{"compound": "La2Pt2SbP", "space_group": "P3m1", "method": "r²SCAN", "mean Bader effective charge Q_B of La [e]": 1.69, "mean Bader effective charge Q_B of Pt [e]": -1.13, "mean Bader effective charge Q_B of Sb [e]": -0.28, "mean Bader effective charge Q_B of P [e]": -0.84}
{"compound": "trigonal ordered Sn₁.₂₅Si₀.₇₅Pb", "space_group": "P3m1", "system": "under an applied pressure of 0.5 GPa", "method": "r²SCAN", "volume change [%]": -1.141}
{"compound": "Pd3Cu3Ga2", "space_group": "Pmmm", "method": "PET-OMat-S (machine-learned potential)", "ΔE_f [eV atom⁻¹]": -0.4}
{"compound": "EuPd3B", "space_group": "Pm-3m", "method": "r²SCAN", "Im ε_inter at ħω = 3 eV": 7.8, "Im ε_inter at ħω = 5 eV": 5.7}
{"compound": "tetragonal Rh₁₂Ir₃Cu", "space_group": "P4/mmm", "method": "r²SCAN", "reflectivity (450 nm) [%]": 76, "reflectivity (550 nm) [%]": 81, "reflectivity (633 nm) [%]": 81, "reflectivity (650 nm) [%]": 81}
{"compound": "cubic Ag₃TaS₄", "space_group": "P-43m", "method": "r2SCAN and r2SCAN+rVV10", "remark": "signs depend on the cell's orientation", "electronic part of the linear electro-optic coefficient r41 [pm/V]": 0.55}
{"compound": "Sc2ZnC", "space_group": "P63/mmc", "method": "r²SCAN", "volume per atom [A^3/atom]": 17}
{"compound": "monoclinic CaV₃O₈", "space_group": "C2/m", "method": "r2SCAN+U", "elastic constant C11 [GPa]": 93.4, "elastic constant C12 [GPa]": 54.7, "elastic constant C13 [GPa]": 33.8, "elastic constant C22 [GPa]": 198, "elastic constant C23 [GPa]": 63.1, "elastic constant C33 [GPa]": 108}
{"compound": "hexagonal ordered Ba₁.₅Sr₁.₅BiN (10-10)", "space_group": "P6₃/mmc", "method": "r2SCAN+rVV10", "specific surface energy [J m-2]": 0.7}
{"compound": "tetragonal RuPtNi₂ (110)", "space_group": "P4/mmm", "system": "slab thickness = 9.3 Å", "method": "HSE06", "remark": "doubtful: it includes the strain energy of another functional's geometry", "specific surface energy [J m-2]": 2.5}
{"compound": "orthorhombic Ca₃CrN₄", "space_group": "Pnma", "method": "r2SCAN + spin-orbit coupling", "undoped conductivity σ along lattice vector a divided by scattering time τ at 900 K [×10¹⁸ per Ω m s]": 0.00019, "σ_bb/τ at zero doping and T = 900 K [×10¹⁸ per Ω m s]": 0.00014, "ratio of c-axis electrical conductivity to relaxation time at 900 K without doping [×10¹⁸ per Ω m s]": 8.1e-05}
{"compound": "rhombohedral Ba₃Co₁₀O₁₇", "space_group": "R-3m", "method": "r2SCAN+U", "remark": "without LO-TO splitting", "maximum zone-center phonon frequency (no LO-TO splitting) [cm-1]": 724}
{"compound": "ScHfN2", "space_group": "R-3m", "method": "r²SCAN", "ΔE_f [eV atom⁻¹]": -2.1}
{"compound": "LaPt4Ge12", "space_group": "Im-3", "system": "neutral Pt interstitial, 34-atom cell, from the pure elements", "method": "rev-vdW-DF2", "remark": "doubtful: it includes the strain energy of another functional's geometry", "defect formation energy [eV]": 0.9}
{"compound": "tetragonal LiSr₂CuO₄", "space_group": "P4/mmm", "method": "N12", "volume per atom [A^3/atom]": 13}
{"compound": "gray As", "experimental value": "volume 21.33 Å³/atom (78 K, diffraction)", "method": "r2SCAN+rVV10", "volume per atom [A^3/atom]": 22}